Task: estimate the r²SCAN result for tetragonal Zn₂InGa₆ (P4/mmm).
Answer: energy above the hull (EAH) 117 meV per atom, cohesive energy 2.37 eV atom⁻¹, N(EF) 0.37 per eV per atom, bare electronic specific heat coefficient γ 7.83 mJ/(mol K²) and ρ 6.68 g cm⁻³

Task: estimate the r²SCAN result for orthorhombic CeNiScSe₃ (Cmcm).
Answer: energy above the hull (EAH) 88 meV per atom, cohesive energy 5.05 eV atom⁻¹, N(EF) 0.03 per eV per atom, bare electronic specific heat coefficient γ 0.42 mJ/(mol K²) and ρ 6.34 g cm⁻³

Task: estimate the PBEsol+DMFT result for tetragonal LaRh₂Si₂N (I4/mmm).
Answer: γ 4.962 mJ/(mol K²)

Q: What does PBEsol+DMFT give for monoclinic Cr₉Ir (C2/m)?
A: The γ is 36.80 mJ/(mol K²).

Q: What does r²SCAN give for CaLaNiAu (Amm2)?
A: The energy above the hull (EAH) is 58 meV per atom, the cohesive energy is 4.04 eV atom⁻¹, the N(EF) is 0.75 per eV per atom, the bare electronic specific heat coefficient γ is 7.08 mJ/(mol K²), the ρ is 7.43 g cm⁻³ and the ΔEf with SOC is -0.533 eV atom⁻¹.

Q: What does PBEsol give for Mg3ZnO4 (P-43m)?
A: The average linear CTE at 300 K is 4.875 ×10⁻⁶ K⁻¹, the Grüneisen constant γ at 300 K is 0.715, the molar heat capacity at constant pressure and 300 K is 150.00 J/(mol K) and the entropy S at T = 298.15 K is 134.64 J/(mol K).

Task: estimate the r²SCAN result for orthorhombic TiRuPt (Amm2).
Answer: energy above the hull (EAH) 74 meV per atom, cohesive energy 6.27 eV atom⁻¹, N(EF) 0.71 per eV per atom, bare electronic specific heat coefficient γ 5.01 mJ/(mol K²), ρ 12.99 g cm⁻³ and ΔEf with SOC -0.717 eV atom⁻¹

Task: estimate the a learned potential, harmonic, at constant volume, without any electrons' part, on a structure that the potential relaxed and DFT didn't result for tetragonal ordered Hf₀.₅Zr₂.₅Zn₂ (P4/mmm).
Answer: lattice specific heat Cv at 298 K (harmonic phonons, ML potential) 119.0 J/(mol K)

Task: estimate the r2SCAN+rVV10 result for amorphous Sn56Zn44 oxide (remark: a learned potential made the glass).
Answer: lattice vibrational entropy at 300 K 2.53 k_B per atom and energy of zero-point motion 64.8 meV per atom

Task: estimate the r²SCAN result for Ag₉In₄ with 3 of 16 In atoms replaced by Pb.
Answer: volume change on formation from the elements -5.19 %, enthalpy of formation -0.0264 eV/atom and reaction energy for formation from competing phases 0.019 eV/atom

Task: estimate the r2SCAN, harmonic result for LuAP (lutetium orthoaluminate) (LuAlO3).
Answer: ω_upper/ω_lower of the lowest phonon gap (r2SCAN, 1 if none) 1.2, E_ZPE (r2SCAN) 74.8 meV per atom and entropy of lattice vibrations at 298 K at the r2SCAN level 82.0 J/(mol K)

Q: What does r²SCAN give for orthorhombic Mg₂PdBi₂ (Ibam)?
A: The energy above the hull (EAH) is 67 meV per atom, the cohesive energy is 2.76 eV atom⁻¹, the N(EF) is 0.42 per eV per atom, the bare electronic specific heat coefficient γ is 4.95 mJ/(mol K²), the ρ is 7.88 g cm⁻³ and the ΔEf with SOC is -0.330 eV atom⁻¹.

Q: What does r²SCAN give for tetragonal SrAm₃V₄O₁₆ (P-4m2)?
A: The energy above the hull (EAH) is 0.0 meV per atom, the cohesive energy is 5.99 eV atom⁻¹, the N(EF) is 0.39 per eV per atom, the bare electronic specific heat coefficient γ is 22.3 mJ/(mol K²), the ρ is 6.22 g cm⁻³ and the ΔEf with SOC is -2.990 eV atom⁻¹.

Task: estimate the r²SCAN result for monoclinic Y₂Co₃Ru₃B₄ (P2/m).
Answer: energy above the hull (EAH) 36 meV per atom, cohesive energy 5.96 eV atom⁻¹, N(EF) 0.45 per eV per atom, bare electronic specific heat coefficient γ 12.6 mJ/(mol K²) and ρ 8.08 g cm⁻³

Q: What does r²SCAN give for CeRu4B4 (I41/acd)?
A: The energy above the hull (EAH) is 0.0 meV per atom, the cohesive energy is 6.55 eV atom⁻¹, the N(EF) is 0.13 per eV per atom, the bare electronic specific heat coefficient γ is 2.79 mJ/(mol K²) and the ρ is 9.27 g cm⁻³.

Q: What does PBEsol+DMFT give for tetragonal Fe₄Cd₃Ge (P4/mmm) (fixed Fe₄Al₃Ge cell)?
A: The γ is 123.28 mJ/(mol K²).

Q: What does r2SCAN+rVV10 give for monoclinic Hf₂TaSe₆ (C2/m)?
A: The energy above the hull (EAH) is 45 meV per atom, the cohesive energy is 5.51 eV atom⁻¹, the N(EF) is 0.29 per eV per atom, the bare electronic specific heat coefficient γ is 6.21 mJ/(mol K²), the ρ is 7.60 g cm⁻³ and the ΔEf with SOC is -1.297 eV atom⁻¹.

Task: estimate the r²SCAN result for chalcopyrite AgGaS2 (I-42d).
Answer: equilibrium volume at 300 K 21.70 Å³ per atom, ρ(300 K) 4.62 g cm⁻³, static bulk modulus 68 GPa, bulk modulus K at T = 0 K 67 GPa, bulk modulus K at T = 300 K 66 GPa and isobaric heat capacity at 300 K 91.6 J/(mol K)
Measurements on it find a volume of 21.30 Å³/atom (diffraction), a density of 4.72 g/cm³ (chalcopyrite, X-ray), a bulk modulus of 60 GPa (give or take 8, by high-pressure x-ray diffraction) and a heat capacity of 97.6 J/(mol K) (292 K).

Q: What does r²SCAN give for tetragonal TaVMn₂ (P4/mmm)?
A: The energy above the hull (EAH) is 88 meV per atom, the cohesive energy is 4.86 eV atom⁻¹, the N(EF) is 0.25 per eV per atom, the bare electronic specific heat coefficient γ is 2.32 mJ/(mol K²), the ρ is 10.98 g cm⁻³ and the ΔEf with SOC is -0.096 eV atom⁻¹.

Q: What does r2SCAN, harmonic give for monoclinic Bi₂MgSnO₆ (P2₁/c)?
A: The ω_upper/ω_lower of the lowest phonon gap (r2SCAN, 1 if none) is 1.05, the E_ZPE (r2SCAN) is 55.0 meV per atom and the entropy of lattice vibrations at 298 K at the r2SCAN level is 241 J/(mol K).

Q: What does r²SCAN give for Sr7Ru6O21 (R3)?
A: The energy above the hull (EAH) is 4 meV per atom, the cohesive energy is 5.31 eV atom⁻¹, the N(EF) is 0.08 per eV per atom, the bare electronic specific heat coefficient γ is 6.1 mJ/(mol K²) and the ρ is 6.11 g cm⁻³.

Task: estimate the PBEsol+DMFT result for orthorhombic Sc₃FeC₄ (Immm).
Answer: γ 10.632 mJ/(mol K²)
As measured, Sc3FeC4 (Immm) has a Sommerfeld coefficient of 16.96 mJ/(mol K²) (from C/T vs T^2 fit between 7 and 14 K, specific heat).

Task: estimate the PBEsol+DMFT result for tetragonal TiFe₃Al₂ (P4/mmm) ((001) biaxial strain, ε = -2.4%).
Answer: γ 30.300 mJ/(mol K²)

Q: What does PET-MAD, by thermodynamic integration give for hexagonal pentatitanium trisilicide (Ti5Si3)?
A: The melting temperature from a universal interatomic potential is 2566 K, the melting enthalpy ΔHm from a foundation-model potential is 320.0 kJ/mol and the volume change on fusion calculated with a universal interatomic potential is 5.0 %.
Experimentally, it has a melting point of 2120 °C (D8_8 (Mn5Si3 type), congruent maximum, at 27.79 wt% Si within homogeneity range, thermal analysis).

Q: What does r2SCAN+rVV10 give for CaY2ScBi4 (P2/m)?
A: The energy above the hull (EAH) is 50 meV per atom, the cohesive energy is 4.13 eV atom⁻¹, the N(EF) is 0.32 per eV per atom, the bare electronic specific heat coefficient γ is 6.08 mJ/(mol K²), the ρ is 7.48 g cm⁻³ and the ΔEf with SOC is -0.978 eV atom⁻¹.

Q: What does PBEsol+DMFT give for a (100) slab of CrP₂ (chromium diphosphide) (approximately 7 Å thick, with Mo on the outermost Cr sites)?
A: The γ is 2.889 mJ/(mol K²).

Q: What does r2SCAN+rVV10 give for C2H3N3S (P21/c)?
A: The constant-volume heat capacity at 50 K is 27.0 J/(mol K), the constant-volume heat capacity at 100 K is 45.0 J/(mol K), the constant-volume heat capacity at 200 K is 72.0 J/(mol K), the constant-volume heat capacity at 298 K is 98.1 J/(mol K), the constant-volume heat capacity at 600 K is 151.2 J/(mol K) and the constant-volume heat capacity at 1000 K is 182.7 J/(mol K).

Q: What does r²SCAN give for cubic Ru₂AlSn (Fm-3m)?
A: The energy above the hull (EAH) is 4 meV per atom, the cohesive energy is 5.28 eV atom⁻¹, the N(EF) is 0.31 per eV per atom, the bare electronic specific heat coefficient γ is 2.92 mJ/(mol K²), the ρ is 9.76 g cm⁻³ and the ΔEf with SOC is -0.411 eV atom⁻¹.

Task: estimate the r²SCAN result for orthorhombic Zr₅Pd (Cmmm).
Answer: energy above the hull (EAH) 84 meV per atom, cohesive energy 5.59 eV atom⁻¹, N(EF) 1.09 per eV per atom, bare electronic specific heat coefficient γ 15.36 mJ/(mol K²) and ρ 7.27 g cm⁻³

Task: estimate the PBEsol+DMFT result for tetragonal VCrNi₈ (P4/m).
Answer: γ 41.31 mJ/(mol K²)

Q: What does r²SCAN give for orthorhombic YAuAl₄ (Cmcm)?
A: The energy above the hull (EAH) is 72 meV per atom, the cohesive energy is 4.13 eV atom⁻¹, the N(EF) is 0.27 per eV per atom, the bare electronic specific heat coefficient γ is 3.78 mJ/(mol K²), the ρ is 5.82 g cm⁻³ and the ΔEf with SOC is -0.495 eV atom⁻¹.

Q: What does r2SCAN+rVV10 give for NiPt3Te8 (C2/m)?
A: The energy above the hull (EAH) is 5 meV per atom, the cohesive energy is 3.99 eV atom⁻¹, the N(EF) is 0.36 per eV per atom, the bare electronic specific heat coefficient γ is 10.2 mJ/(mol K²), the ρ is 9.45 g cm⁻³ and the ΔEf with SOC is -0.356 eV atom⁻¹.